At the DFT-r2SCAN level, AlVRh2 in P4/mmm shows a Curie–Weiss θ of -30 K.
At the DFT-r2SCAN level, Rh5WMg4 in P4/mmm shows a real permittivity ε′ at 633 nm of -5.9 and an imaginary permittivity ε″ at 633 nm of 16.
According to r2SCAN+SOC, Cu5ZrP in P4/mmm has a density of states within about 0.2 eV of the Fermi energy of 0.638 states/eV per atom.
According to DFT-HSE06, SnInNaF6 in P312 has a theoretical E_g (direct) of 3.998 eV.
According to r2SCAN+rVV10, a-P–Se–S (10 at.% P, 77 at.% Se and 13 at.% S) (remark: a learned potential made the glass) has an electronic dielectric constant ε_el of 6.72 and an ε(0) of 8.40.
At the r2SCAN with HSE06 band edges level, interstitial F in Li2B6O9F2 in Cc shows a spectral width of the emission at room temperature (e⁻ capture, initial q = 0) of 1.09 eV.
According to r2SCAN + SOC, ScNaKF5 in C2/c has a bandgap (r2SCAN, SOC included) of 7.37 eV.
At the DFT-r2SCAN level, NbWMo4 in Cmmm shows a density of electronic states at ε_F of 0.46 per eV per atom.
At the DFT-HSE06 level, Fe replacing Ru in Ru2SrGeAs in I4mm (1-in-10 replacement) shows a density of states within about 0.4 eV of the Fermi energy of 0.352 states/eV per atom.
At the r2SCAN+rVV10 level, 1L-MoSe2 supported on NbS2 shows an energy per unit area to separate the interface into unrelaxed slabs of 0.372 J/m², a sheet-to-surface distance of 3.16 Å, a WF of the contact of 6.29 eV and a change in vacuum level upon adsorption of the 2D material of -0.714 eV.
According to rVV10, Ta2WS4Se2 in P3m1 has a volume of 21 A^3/atom.
At the DFT-r2SCAN level, Ti6C5O in C2/m shows an elastic constant C46 of 2.4 GPa.
At the r2SCAN + SOC level, Rh2CaGe2 in I4/mmm (remark: The undoped crystal's own electrons and holes change the coefficient by 10 μV/K or more up to 10²¹ per cm³ at 300 K, up to 10²¹ at 600 K and up to 10²¹ at 900 K, and the second set's often at heavier doping and lower temperature too. Those values hang on the overlap, and on giving electrons and holes the same relaxation time. HSE06 gives these bands no gap) shows a thermopower S (undoped, a direction, 300 K) of -2 μV K⁻¹, a thermopower S (undoped, a direction, 600 K) of -3 μV K⁻¹, a thermopower S (undoped, a direction, 900 K) of -3 μV K⁻¹, a Seebeck tensor component S_cc at room temperature without doping of 2 μV K⁻¹, a Seebeck tensor component S_cc at 600 K without doping of 4 μV K⁻¹ and a Seebeck tensor component S_cc at 900 K without doping of 6 μV K⁻¹.
Experiment gives SiSe2 (Ibam) a formation enthalpy of -180 kJ/mol (298 K, thermochemical tables). At the DFT-HSE06 level, SiSe2 in I-42d shows an E_form of -0.5 eV/atom.
According to r2SCAN+rVV10, ZrLi2GeTe4 in P2/m has a real permittivity ε′ at 633 nm of 8.7 and an imaginary permittivity ε″ at 633 nm of 9.6.
At the DFT-PBEsol level, a (100) thin film of NiCoLaP2 (roughly 8 angstroms thick) shows a cell parameter a of 3.793 Å, a unit-cell edge length b of 10.76 Å, a mean nearest-neighbour distance of 2.345 Å and a z_max − z_min of the atomic positions of 5.851 Å.
At the DFT-r2SCAN level, In2Pt7MgP2 in I4/mmm shows a partial DOS of Pt 5d states at E_F per eV and Pt atom of 0.24, a partial DOS of In 5s states at E_F per eV and In atom of 0.12, a partial DOS of In 5p states at E_F per eV and In atom of 0.42 and a partial DOS of P 3p states at E_F per eV and P atom of 0.32.
According to r2SCAN shifted to the HSE06 gap, AuCaF6 in P-1 has a refractive index in the long-wavelength limit of 1.89, an electronic contribution to the dielectric constant of 3.57, a refractive index at 589 nm of 2.24, a long-wavelength birefringence of 0.564, a birefringence at 589 nm of 1.295 and a direct-transition absorption onset at α = 1 × 10⁴ cm⁻¹ of 2.52 eV.
According to DFT-r2SCAN, BiScSe in P4/nmm has a volume of 25 A^3/atom.
According to r2SCAN with HSE06 band edges, Eu in contact with 6H-SiC(000-1) (remark: this method failed its lab check) has an n-SBH of 2.21 eV and a p-SBH of 0.70 eV.
At the r2SCAN with HSE06 band edges level, Na vacancy in KNaLaNbO5 in P4/nmm shows an ε(0/-) − E_v of 1.30 eV and an E_c − ε(0/-) of 3.77 eV.
According to DFT-r2SCAN, MnBaSi2S6 in C2/c has an elastic constant C44 of 26.2 GPa, an elastic constant C55 of 30.0 GPa, an elastic constant C66 of 23.7 GPa, an elastic constant C15 of 1.9 GPa, an elastic constant C25 of 0.1 GPa and an elastic constant C35 of 0.4 GPa.
According to DFT-r2SCAN, Cu2RuMg8 in Immm has a density of electronic states at ε_F of 0.35 per eV per atom.
At the r2SCAN+rVV10 level, Au6Rb3CsS5 in P31m shows an electron band mass of 0.62 m0.